Calculated properties

CdBeSeTe in No. 25, +1.5% biaxial strain in the (100) plane, other dimensions held
functional: optPBE-vdW
lowest optical phonon at the zone centre (negative if imaginary): 63.53 cm⁻¹

BaSrTi2O6 (110) [perovskite (100)]/NaN3 (01-12) stack
functional: r2SCAN+rVV10
work of separation: 0.78 J/m²
shortest distance across: 2.31 Å
interface dipole: 1.30 eV

Ca4P2O in No. 139
functional: DFT (r2SCAN)
mean phonon frequency (Ca): 181 cm-1
mean phonon frequency (P): 203 cm-1
mean phonon frequency (O): 363 cm-1

Ag6TeO6 in No. 148, at 300 K
functional: DFT (r2SCAN)
frequency below which heat is carried in 100 nm grains (50%): 93 cm-1
frequency below which heat is carried in 100 nm grains (90%): 301 cm-1

AgCu4U in No. 216, (110) face, a half layer of Cu termination above UCu2Ag
functional: DFT (r2SCAN)
tensile surface stress averaged over directions: 1.0 N/m

SrNb2O4 in Pbcm, O vacancy, site 4d at 0.49 0.65 0.25
functional: DD-RSH-CAM
transition level above valence band (0/-1): 1.60 eV
transition level below conduction band (0/-1): 0.45 eV

InIr4Y2Si3 in No. 115
functional: DFT (r2SCAN)
unscreened plasma energy of free electrons: 3.96 eV
least unscreened plasma energy over polarisations: 3.19 eV
lowest plasmon: 18.66 eV
sunlight absorbed by an opaque piece: 45 %
daylight through a 10 nm film: 27 %
width of hyperbolic range: 0.00 eV

ZnS in P3m1, +2% biaxial strain in the (10-10) plane
functional: hybrid DFT (HSE06)
volume: 20.4 Å³ per atom
experiment: unstrained ZnS (16-layer polytype, P63mc): volume = 19.78 Å³/atom (diffraction)

MoW7 in No. 229, at 300 K
functional: DFT (r2SCAN)
cubic forces at classical thermal displacements percent of harmonic: 8
four phonon percent of heat carrying phonons scattering: 8

In3Ga5Se4S4 in P3m1
functional: r2SCAN+D3(BJ)
theoretical widest gap near the Fermi level: 1.237 eV
theoretical gap between filled and empty levels: 1.237 eV

GaAl4As5 in I-4m2, on the lattice of GaAl4P5
functional: DFT (r2SCAN)
mean distance to the nearest neighbour: 2.370 Å
mean distance from the As site to its 4 nearest neighbours: 2.370 Å

BiIn2Pu in No. 123
functional: DFT (r2SCAN)
magnetic moment: 0.00 μB per atom